Computed values

formula & space group & case & method & remark & result & measured \\
\hline
CaCr2O4 & Pnma & - & r²SCAN+U & - & energy of formation -2.7 eV per atom & formation enthalpy = -1830 kJ/mol, or -2.71 eV/atom (298 K, thermochemical tables) \\
FeMnPtPd$_{2}$Ni$_{3}$ & Pm, monoclinic & at 6 GPa & DFT (r2SCAN) & - & net moment 1.2 μB per atom & - \\
AuCuO$_{2}$ & R-3m, rhombohedral & - & DFT (PBEsol) & - & volume 14 Å³ per atom & - \\
Nb$_{6}$Ru$_{2}$Al & C2/m, monoclinic & - & DFT (r2SCAN) & - & permittivity at 633 nm (ε1) -3.7; permittivity at 633 nm (ε2) 34 & - \\
Mg$_{2}$NiAl$_{3}$ & P6$_{3}$/mmc, hexagonal & neutral vacancy on the Al sublattice (V$_{\mathrm{Al}}$), 36-atom host supercell & BEEF-vdW & - & density of states within about 0.4 eV of the Fermi level 0.337 states/eV per atom & - \\
NaErO$_{2}$ & C2/c, monoclinic & F at the O position (F$_{\mathrm{O}}$), 8f (0.21, 0.44, 0.21), growth conditions giving the lowest defect formation energy & r²SCAN with HSE06 band edges & further charges may be stable & formation energy with Fermi level in mid gap -0.25 eV & - \\
UIn2RbBr6 & #146 & - & r²SCAN+U & - & mean Bader charge (Rb) 0.86 e; mean Bader charge (In) 0.75 e; mean Bader charge (U) 2.02 e; mean Bader charge (Br) -0.73 e & - \\
ScIrGa$_{2}$ & P2$_{1}$/m, monoclinic & Ti at the Sc position (Ti$_{\mathrm{Sc}}$), 1/8 substitution & DFT (r2SCAN) & - & lattice constant a 4.198 Å; lattice constant b 6.559 Å; lattice constant c 5.241 Å; mean distance from the doped site to its 13 nearest neighbours 2.994 Å; change in volume per atom -0.939 % & - \\
Mg$_{31}$PtC$_{48}$ & Cm, monoclinic & - & DFT (r2SCAN) & - & shear modulus 66 GPa; Young's modulus 166 GPa & - \\
In$_{3}$GaAsP$_{3}$ & R3m, rhombohedral & - & DFT (PBEsol) & without LO-TO splitting & top optical phonon 349 cm⁻¹ & - \\
Cs2K2ZnBi2 & R-3m & - & r²SCAN shifted to the HSE06 gap with spin–orbit coupling & - & calculated onset above band gap 0.52 eV; onset of direct absorption at 10 per μm 1.86 eV; direct absorption at 589 nm 18 per μm; efficiency of an ideal solar cell 0.5 μm thick by direct absorption 19.1 % & - \\
Ru2O2F3 & C2/c & - & r²SCAN shifted to the HSE06 gap & - & refractive index at long wavelengths 3.80; electronic permittivity 14.4; refractive index at 589 nm 2.88; birefringence at long wavelengths 1.099; birefringence at 589 nm 0.314; onset of direct absorption at 1 per μm 1.18 eV & - \\